DFT results

1. CoAu5, (101) film, about 11 Å thick ({331} on the underlying cubic axes), with Zn for the outermost Au: DFT (PBEsol) total magnetic moment per atom 0.3 μ_B/atom
2. Li₂BaCl₄ (I422, tetragonal): PBE0 total magnetic moment per atom 0.0 μ_B/atom
3. rutile-type iron(II) fluoride: r2SCAN meta-GGA total magnetic moment per atom 0.0 μ_B/atom [lab value: FeF2 (amorphous): saturation moment per atom 1.3 μB (film, approximate; saturated at high field, below 21 K, magnetization)]
4. GdNi (Cmcm): r2SCAN meta-GGA total magnetic moment per atom 3.7 μ_B/atom [lab value: saturation moment per atom 3.6 μB (orthorhombic CrB type, earlier magnetization measurement)]
5. Mn3Pd4 (C2/m): DFT (PBEsol) (remark: not the ground state) total magnetic moment per atom 1.9 μ_B/atom
6. Ca2Rh3P (P4132): r2SCAN meta-GGA total magnetic moment per atom 0.0 μ_B/atom
7. VSbF₂ (C2/m, monoclinic): r2SCAN+U+rVV10 total magnetic moment per atom 0.0 μ_B/atom
8. In2S (P-3m1): r2SCAN+rVV10 total magnetic moment per atom 0.0 μ_B/atom
9. Ag₂CuInF₆ (P2₁/c, monoclinic): r2SCAN meta-GGA total magnetic moment per atom 0.0 μ_B/atom
10. iron phosphorus trisulfide (C2/m, monoclinic): HSE06 hybrid DFT (remark: in its own antiferromagnetic order) total magnetic moment per atom 0.0 μ_B/atom
11. LiCaP (Pnma): r2SCAN+U total magnetic moment per atom 0.0 μ_B/atom
12. CsPb2NpCl8 (P-1): r2SCAN+rVV10 total magnetic moment per atom 0.3 μ_B/atom
13. cubic perovskite strontium manganite: r2SCAN+U total magnetic moment per atom 0.0 μ_B/atom
14. MgGaSbTe (R3m, rhombohedral): r2SCAN+rVV10 total magnetic moment per atom 0.0 μ_B/atom
15. NaLiNbBr₆ (P3̄1c, trigonal): r2SCAN+rVV10 total magnetic moment per atom 0.1 μ_B/atom
16. MoCrInC (P6̄m2, hexagonal): DFT (PBEsol) (remark: the magnetic order is undecided) total magnetic moment per atom 0.0 μ_B/atom